Simulation summary

Q: What does rev-vdW-DF2 give for MgZn2-type HfAl2?
A: The lattice constant a is 5.230 angstrom and the c-axis lattice parameter is 8.667 angstrom.
As measured, it has a = 5.25, c = 8.68 Å.

Task: estimate the r2SCAN+rVV10 shifted to the HSE06 gap result for monoclinic KNaCeSe3 (space group P21/m).
Answer: static refractive index n(0) 2.45, high-frequency dielectric constant ε∞ 5.99, n at 589 nm 3.22, zero-frequency electronic birefringence Δn(0) 0.266, birefringence (λ = 589 nm) 0.826 and direct absorption onset at α = 1 μm⁻¹ 2.01 eV

Task: estimate the rVV10 result for a sheet of Pd3NiSe8 (space group C2/m) (2 layers).
Answer: cleavage energy 0.75 J/m²

Task: estimate the r2SCAN + spin-orbit coupling result for BaLaBS4 (space group P21/m).
Answer: r²SCAN energy gap with spin-orbit interaction 2.58 eV

Q: What does r²SCAN give for tetragonal Zr2TaSi2 (space group P4/mbm)?
A: The heat of formation is -0.89 eV atom⁻¹.

Q: What does r2SCAN+rVV10 give for monolayer WSe2 on CoSi2(111)?
A: The rigid work of separation is 0.378 J/m², the vertical distance between the monolayer and the surface is 3.20 angstrom, the contact work function is 5.28 eV and the vacuum-level shift ΔE_vac upon sheet adsorption is -0.322 eV.

Task: estimate the r²SCAN result for orthorhombic BaMgGa2 (space group Pnma).
Answer: average net Bader charge per Ba atom 1.20 e, average net Bader charge per Mg atom 1.31 e and average net Bader charge per Ga atom -1.26 e

Q: What does r²SCAN give for rhombohedral Hf3Co8Zn (space group R3m)?
A: The closest Co–Co contact distance is 2.40 angstrom, the shortest Hf–Co bond length is 2.73 angstrom and the shortest Co–Zn bond length is 2.76 angstrom.